Computed values

monoclinic Na1 O5 U1 V1 in C2/c / r²SCAN+U / magnetisation 0.20 T
orthorhombic B6 Ni3 Y2 in Cmmm / DFT (r2SCAN) / field gradient Vzz (Y) 3.50 ×10²¹ V/m² / field gradient's asymmetry (Y) 0.78
tetragonal Ba1 Rh2 Si2 Sr1 in P4mm / r²SCAN+rVV10 / mean Bader basin volume (Ba) 35.4 Å³ / mean Bader basin volume (Sr) 29.9 Å³ / mean Bader basin volume (Rh) 20.1 Å³ / mean Bader basin volume (Si) 25.3 Å³
tetragonal Bi1 La1 Sb2 in P4/mmm / r²SCAN+rVV10 / band centre from the Fermi level (filled shells, Bi 6p) -2.97 eV / electrons per atom (filled shells, Sb 5s) 1.7 / band centre from the Fermi level (filled shells, Sb 5s) -9.08 eV / electrons per atom (filled shells, Sb 5p) 3.3 / band centre from the Fermi level (filled shells, Sb 5p) -2.68 eV
tetragonal Ca1 Cu6 Sn2 in P4/mmm / DFT (r2SCAN) / calculated band gap with spin-orbit coupling 0.00 eV
monoclinic Ca2 Cr1 O6 Ti1 in P2_1/c / r²SCAN+U / shear modulus 111 GPa / Young's modulus 279 GPa / Poisson ratio 0.26 / density 4.23 g/cm³ / hydrostatic bulk modulus 193 GPa / universal anisotropy index 0.06
orthorhombic O2 Si1 in Ama2 / DFT (r2SCAN) / net magnetic moment 0.0 μB per atom
monoclinic Al1 Pt2 Si1 in P2_1/m / DFT (r2SCAN) / interband ε2 (0.5 eV) 30 / interband ε2 (0.75 eV) 24 / interband ε2 (1 eV) 23 / interband ε2 (1.25 eV) 14 / interband ε2 (1.5 eV) 13 / interband ε2 (2 eV) 9.4
orthorhombic Ba1 Ga2 In1 Zn1 in Imm2 / DFT (r2SCAN) / mean Bader basin volume (Ba) 26.9 Å³ / mean Bader basin volume (Zn) 20.1 Å³ / mean Bader basin volume (In) 25.4 Å³ / mean Bader basin volume (Ga) 23.3 Å³
triclinic Rb1 S5 Si1 Ta1 in P-1 / r²SCAN+rVV10 / formation energy -1.1 eV per atom
PbHg2TeO6 in R-3 / hybrid DFT (HSE06) / calculated least direct gap 2.83 eV / calculated band gap with spin-orbit coupling 2.16 eV / calculated least direct gap with spin-orbit coupling 2.76 eV
orthorhombic Au2 Sc1 Y3 in Pmc2_1 / DFT (r2SCAN) / states at Fermi level with spin-orbit coupling 0.79 per eV per atom
tetragonal Ca2 N1 Ru1 Sn1 in P4/mmm / DFT (r2SCAN) / shear modulus 39.3 GPa / Young's modulus 101 GPa / Poisson ratio 0.28 / density 5.30 g/cm³ / hydrostatic bulk modulus 67.7 GPa
trigonal As2 Be2 Li1 Na1 in P-3m1 / DFT (r2SCAN) / volume 17 Å³ per atom
tetragonal In1 Ni2 Zr2 in P4/mbm, (201) slab, top layer Ni, then Zr / DFT (r2SCAN) / tensile surface stress averaged over directions 1.6 N/m
hexagonal GeO2, N–H defect pair (N_O–H_i) / hybrid DFT (HSE06) (remark: the host may rearrange around H_i(-1)) / binding energy (positive if they attract) (Fermi level at the conduction band's bottom) 1.46 eV
monoclinic Al2 In1 P3 in Cc, at T = 300 K / DFT (r2SCAN) / frequency below which heat is carried (50%) 46 cm-1 / frequency below which heat is carried (90%) 150 cm-1
trigonal C1 Ga6 Ti10 in P-31m / DFT (r2SCAN) / mean Bader basin volume (Ti) 11.7 Å³ / mean Bader basin volume (Ga) 22.3 Å³ / mean Bader basin volume (C) 14.1 Å³
orthorhombic As1 Bi3 Nb3 Ta1 in Pmm2 / DFT (r2SCAN) (remark: without LO-TO splitting) / highest zone-center phonon frequency 237 cm⁻¹
monoclinic Be1 S1 in P2_1 / DFT (r2SCAN) / formation energy -1.1 eV per atom [experiment: Be1 S1 (F-43m): formation enthalpy -233 kJ/mol (298 K, thermochemical tables)]
monoclinic Ge2 La6 S1 Te3 in C2/m / r²SCAN+rVV10 / states at the Fermi level per eV per atom of its element (La 5d) 0.56 / states at the Fermi level per eV per atom of its element (La 4f) 0.078 / states at the Fermi level per eV per atom of its element (Ge 4s) 0.002 / states at the Fermi level per eV per atom of its element (Ge 4p) 0.13 / states at the Fermi level per eV per atom of its element (Te 5s) 0.002 / states at the Fermi level per eV per atom of its element (Te 5p) 0.066
monoclinic ZnH2C4O4 in C2/c / hybrid DFT (HSE06) / calculated least direct gap 4.72 eV
orthorhombic Fe1 Ni2 Zn1 in Pmmm / hybrid DFT (HSE06) / calculated band gap 0.0 eV
Fe-langasite Ba3Fe3TaSi2O14, at T = 600 K / r²SCAN+U / cubic forces at classical thermal displacements percent of harmonic 23 / four phonon percent of heat carrying phonons scattering 15 / tunnelling percent of conductivity 45